At the DFT-r2SCAN level, Ba5 Ga1 Pd2 in I4/mcm, no. 140 shows a magnetic moment per atom of 0.06 μB per atom.
At the DFT-r2SCAN level, Cr4AlC2P in P-6m2 shows a stiffness coefficient c11 of 272 GPa, a stiffness coefficient c12 of 64.3 GPa, a stiffness coefficient c13 of 85.5 GPa, a stiffness coefficient c33 of 303 GPa and a stiffness coefficient c44 of 129 GPa.
According to r2SCAN with spin–orbit coupling, electrons in Ba1 H2 O14 P4 Si1 in P-1, no. 2 has a 300 K Seebeck coefficient when doped to 1e+18 carriers per cubic centimeter of -416 μV K⁻¹, a 300 K Seebeck coefficient when doped to 1e+19 carriers per cubic centimeter of -224 μV K⁻¹ and a 300 K Seebeck coefficient when doped to 1e+20 carriers per cubic centimeter of -75 μV K⁻¹.
At the r2SCAN with spin–orbit coupling level, holes in Bi3 Ca1 O6 in R-3, no. 148 (remark: The undoped crystal's own electrons and holes change the coefficient by 10 μV/K or more up to 10²¹ per cm³ at 300 K, up to 10²¹ at 600 K and up to 10²¹ at 900 K, and the second set's often at heavier doping and lower temperature too. Those values hang on the overlap, and on giving electrons and holes the same relaxation time. r2SCAN can close a real gap. HSE06 gives these bands no gap) shows a 900 K Seebeck coefficient when doped to 1e+18 carriers per cubic centimeter of 20 μV K⁻¹, a 900 K Seebeck coefficient when doped to 1e+19 carriers per cubic centimeter of 20 μV K⁻¹, a 900 K Seebeck coefficient when doped to 1e+20 carriers per cubic centimeter of 18 μV K⁻¹ and a 900 K Seebeck coefficient when doped to 1e+21 carriers per cubic centimeter of 3 μV K⁻¹.
According to DFT-r2SCAN, Al2 C4 Nb3 Ti3 in P3m1, no. 156 has an e-ph resistivity at 300 K (I ∥ ab) of 27.52 uOhm cm, a c-axis ρe-ph at 300 K of 136.4 uOhm cm, an EPC constant λ of 0.321 and a mean free path of electrons at 300 K of 6.975 nm.
According to r2SCAN+U, Cr2 O5 Ti1 in Cmcm, no. 63 has a stiffness coefficient c11 of 410 GPa, a stiffness coefficient c12 of 113 GPa, a stiffness coefficient c13 of 118 GPa, a stiffness coefficient c22 of 294 GPa, a stiffness coefficient c23 of 104 GPa and a stiffness coefficient c33 of 364 GPa.
At the DFT-r2SCAN level, BaGaB4O8(OH)·H2O in C2/c shows a nearest-neighbour H–O distance of 0.97 Å, a nearest-neighbour B–O distance of 1.35 Å, a nearest-neighbour Ga–O distance of 1.86 Å and a nearest-neighbour Ba–O distance of 2.65 Å.
According to DFT-HSE06, ordered Hf0.5Zr0.5O2 in I-4m2, no. 119 (under 10 GPa pressure) has a computed E_gap of 5.53 eV.
According to DFT-r2SCAN, α-AlO(OH) has an a of 9.417 Å, a lattice parameter b of 2.843 Å and a c of 4.398 Å. Experiment gives AlO(OH) (Pnma) a = 9.425 Å (Pbnm b is Pnma a, on the paper's own axes).
According to DFT-r2SCAN, Ga2 Pd1 Ru1 in Fm-3m, no. 225 has a density of states at the Fermi level of 0.41 per eV per atom.
According to DFT-r2SCAN, P1 S5 Y7 in C2/m, no. 12 has a nearest-neighbour Y–S distance of 2.70 Å and a nearest-neighbour Y–P distance of 2.81 Å.
According to DFT-r2SCAN, C1 P1 Zr2 in R-3m, no. 166 has an imaginary dielectric function ε2 (interband only) at 0.5 eV of 6.4, an imaginary dielectric function ε2 (interband only) at 0.75 eV of 8.7, an imaginary dielectric function ε2 (interband only) at 1 eV of 8.1, an imaginary dielectric function ε2 (interband only) at 1.25 eV of 7.0, an imaginary dielectric function ε2 (interband only) at 1.5 eV of 7.1 and an imaginary dielectric function ε2 (interband only) at 2 eV of 15.
At the DFT-r2SCAN level, the (0001) surface of ZrCu3 in P63/mmc (6.3 Å film) shows an average DOS within approximately ±0.2 eV of the Fermi level of 0.936 states/eV per atom.
At the DD-r2SCANH level, Al1 Ga1 S4 Sr1 in P4/nbm, no. 125 shows a computed minimum direct energy gap of 4.930 eV.
According to DFT-HSE06, La1 Mn1 O3 in Pnma, no. 62 (remark: The relaxation evened out unequal bonds, which can close an insulator's gap, so this zero is probably false) has a computed E_gap of 0.00 eV. As measured, La1 Mn1 O3 (Pnma) has a band gap of 1.5 eV (Jahn-Teller distorted perovskite, single crystal, reflectance with Kramers-Kronig analysis).
According to r2SCAN+rVV10, Cr (110)/wurtzite-type BeO (10−10) has an interfacial distance of 2.03 Å.